Simulation summary

r²SCAN+rVV10 gives hexagonal GdUH2I4 (space group P-6m2) (temp. 300 K) a phonon thermal conductivity of 5.5 W/(m K), a monoisotopic lattice thermal conductivity of 5.6 W/(m K), a phonon thermal conductivity κ_ph in grains of size 100 nm of 3.6 W/(m K), a phonon thermal diffusivity of 4.6 mm²/s, a C_V of 1.20 MJ/(m³ K) and a mode-heat-capacity-weighted average anharmonic linewidth as a percentage of frequency of 1.3. r²SCAN gives orthorhombic Cu2Zn4Al (space group Cmmm) a ρλ figure of merit along the worst transport axis of 14.0 ×10⁻¹⁶ Ω m². HSE06 + spin-orbit coupling gives monoclinic ScSbS3 (space group P2_1/m) an undoped electrical conductivity over relaxation time along the best-conducting direction at 600 K of 2e-05 ×10¹⁸ per Ω m s, an undoped electrical conductivity over relaxation time along the best-conducting direction at 900 K of 0.0026 ×10¹⁸ per Ω m s, a relaxation-time-normalized conductivity at 600 K (undoped, second-highest principal value) of 1.8e-05 ×10¹⁸ per Ω m s, a relaxation-time-normalized conductivity at 900 K (undoped, second-highest principal value) of 0.0022 ×10¹⁸ per Ω m s, a relaxation-time-normalized conductivity at 600 K (undoped, third-highest principal value) of 6.4e-06 ×10¹⁸ per Ω m s and a relaxation-time-normalized conductivity at 900 K (undoped, third-highest principal value) of 0.00065 ×10¹⁸ per Ω m s. r²SCAN shifted to the HSE06 gap gives tetragonal RbGe (rubidium germanide) (space group I4_1/acd) an ordinary refractive index at 589 nm of 3.71 and a refractive index n in the crystallographic c direction at λ = 589 nm of 3.73. r²SCAN predicts that hexagonal Ac3RuO6(BO3) (space group P6_3) has an electric field gradient V_zz at Ac of -18.5 ×10²¹ V/m², a (V_xx − V_yy)/V_zz at the Ac site of 0.30, an electric field gradient V_zz at Ru of -15.0 ×10²¹ V/m², a (V_xx − V_yy)/V_zz at the Ru site of 0.26, an unsigned quadrupole coupling constant (QCC) of Ru of 167 MHz and a highest pure quadrupole resonance frequency of ruthenium of 49.3 MHz. r²SCAN gives tetragonal MgWO4 (magnesium tungsten oxide) (space group I4_1/amd) a conduction-band effective mass of 1.80 mₑ. r²SCAN gives Sc14ZrAl (space group Amm2) a ρλ figure of merit along the worst transport axis of 62.4 ×10⁻¹⁶ Ω m² and a spin polarization of the current of 18 %. r²SCAN predicts that YScPdCu (space group Amm2) has a σ_abs/V for a small spherical nanoparticle in water at λ = 400–700 nm of 26 μm²/μm³ and a σ_abs/V for a small spherical nanoparticle in water at λ = 700–1350 nm of 6.0 μm²/μm³. r²SCAN predicts that Ta3S2 (space group Aem2) (at 600 K) has a median velocity of phonons carrying heat along the worst-conducting direction of 1.7 km s⁻¹ and a median heat-carrier lifetime in the least thermally conductive direction of 27 ps. the learned potential PET-MAD, at its own relaxed structure and not DFT's predicts that tetragonal Sc2Rh (space group I4/mcm) has a volume after relaxation with a machine learning potential of 19.79 A^3/atom, a MLIP formation energy (MLIP-relaxed structures) of -0.734 eV per atom and a ML-potential decomposition energy (negative if stable, all structures relaxed with the same potential) of 16 meV atom⁻¹. r²SCAN predicts that Ta2ZnAl (space group Amm2) has an electric field gradient V_zz at Zn of 3.70 ×10²¹ V/m², a (V_xx − V_yy)/V_zz at the Zn site of 0.44, an unsigned quadrupole coupling constant (QCC) of Zn of 10.9 MHz, a highest pure quadrupole resonance frequency of zinc of 3.16 MHz, an electric field gradient V_zz at Al of 1.78 ×10²¹ V/m² and a (V_xx − V_yy)/V_zz at the Al site of 0.35. r²SCAN+U+rVV10 predicts that tetragonal Tl2CuBr4 (space group P4/mmm) has a formation enthalpy of -0.70 eV per atom. HSE06 + spin-orbit coupling predicts that electron carriers in tetragonal CuGaI4 (space group I-4) has a thermopower at 600 K for a doping level of 1e+18 cm⁻³ of -642 μV/K, a thermopower at 600 K for a doping level of 1e+19 cm⁻³ of -445 μV/K, a thermopower at 600 K for a doping level of 1e+20 cm⁻³ of -260 μV/K and a thermopower at 600 K for a doping level of 1e+21 cm⁻³ of -108 μV/K. r²SCAN gives glassy Si0.95Mg0.05O1.95 (remark: a learned potential made the glass) a static dielectric constant ε_0 of 4.018. r²SCAN+rVV10 predicts that a (10-1) slab of monoclinic ordered In0.2Al0.8As (space group P2_1) has a surface energy γ of 0.93 J m⁻². r²SCAN + spin-orbit coupling predicts that p-type carriers in monoclinic C10H12N2O4Zn (space group P2/c) (remark: The holes are so heavy that they may hop rather than move in bands, which the calculation assumes) has a thermopower at 900 K for a doping level of 1e+18 cm⁻³ of 829 μV/K, a thermopower at 900 K for a doping level of 1e+19 cm⁻³ of 631 μV/K, a thermopower at 900 K for a doping level of 1e+20 cm⁻³ of 432 μV/K and a thermopower at 900 K for a doping level of 1e+21 cm⁻³ of 236 μV/K. r²SCAN+rVV10 gives KPtCuC4 (space group Cmme) an average volume per atom of 16.7 A^3/atom. r²SCAN+rVV10 predicts that trigonal Sr3TeSe2 (space group P-3m1) has a K/G of 1.53, a longitudinal wave velocity of 4.14 km s⁻¹, a shear sound velocity of 2.45 km s⁻¹, an average speed of sound of 2.71 km s⁻¹, a Debye temperature of 253 K and an amorphous limit of the lattice thermal conductivity of 0.49 W/(m K). r²SCAN+rVV10 and r²SCAN gives tetragonal MgHg2CdS4 (space group I-42m) a vibrational frequency with the highest IR intensity of 225 cm-1, a highest infrared intensity among the vibrational modes of 948 km/mol, a total infrared intensity of 2770 km/mol and a maximum polar-mode LO frequency ω_LO of 365 cm-1. r²SCAN predicts that monoclinic ordered Ta0.5Nb1.5PN (space group Cm) has an avg. distance from P to its 6 NNs of 2.473 Å and an avg. distance from N to its 6 NNs of 2.337 Å. r²SCAN shifted to the HSE06 gap + spin-orbit coupling predicts that cubic K4CaU3S12 (space group Im-3m) has a direct-transition absorption coefficient α(589 nm) of 23 per μm and a theoretical maximum power conversion efficiency of a 0.5 μm thick solar cell from direct absorption of 29.6 %. r²SCAN predicts that TmMoO4 (space group C2/c) has a density of 7.76 g/cm^3 and an energy above the convex hull of competing phases of 12 meV atom⁻¹. HSE predicts that interstitial F next to interstitial H in zinc-blende SiGe (space group F-43m) (an ordered alloy) (remark: F_i can rearrange into a lower defect) has a pair binding energy (Fermi level in the middle of the gap, > 0 is attractive) of 1.10 eV, a pair binding energy (Fermi level at the conduction band minimum, > 0 is attractive) of 0.01 eV and a pair binding energy (neutral pair from neutral constituents, > 0 is attractive) of 2.01 eV. PBEsol+SOC gives Nb2MnFeIr2Al2 (space group P-4m2) a magnetic moment per atom of 0.11 μB/atom. r²SCAN gives Ru2HfSi (space group P4/mmm) a plasma frequency of 1.25 eV, a r.m.s. Fermi speed of 3.88 ×10⁵ m/s, a resistivity–mean free path product (ρλ) of 141 ×10⁻¹⁶ Ω m², a lowest plasma frequency ω_p of 1.21 eV, a largest principal value of ω_p of 1.27 eV and a figure of merit ρλ along the optimal transport axis of 138 ×10⁻¹⁶ Ω m². r²SCAN predicts that tetragonal ordered Mg0.5Zn0.5Ag (space group P4/mmm) has an Im ε_inter at ħω = 3 eV of 7.8 and an Im ε_inter at ħω = 5 eV of 2.7. r²SCAN predicts that ErNi2B2C (space group I4/mmm) has an unsigned quadrupole coupling constant (QCC) of B of 1.27 MHz, a highest pure quadrupole resonance frequency of boron of 0.637 MHz, an electric field gradient V_zz at C of -1.73 ×10²¹ V/m² and a (V_xx − V_yy)/V_zz at the C site of 0.00. HSE06 with r²SCAN's spin-orbit shift predicts that CdCl2 on MoSi2N4 has a theoretical bandgap of MoSi2N4 of 2.40 eV and a theoretical bandgap of CdCl2 of 5.39 eV. r²SCAN+rVV10 gives monoclinic Y6GeTe2Se3 (space group C2/m) an average interband dielectric loss factor ε″ over the 800–2500 nm band of 18. r²SCAN gives B2 VRu (space group Pm-3m) an average volume per atom of 13.4 A^3/atom. As measured, it has a volume of 13.50 Å³/atom (diffraction). r²SCAN+rVV10 predicts that the (110) surface of Cd7ZnTe8 (space group F-43m) (ending in Te over Cd4Te2, from the bulk band edges) has a surface EA of 4.30 eV. r²SCAN+rVV10 gives strontium titanate (110) [Pm-3m] on top of lanthanum disilicate (011) [P2_1/c] a work of separation W_sep of 0.893 J m⁻², a shortest distance across the interface of 2.39 Å and an interface dipole potential of 0.183 eV.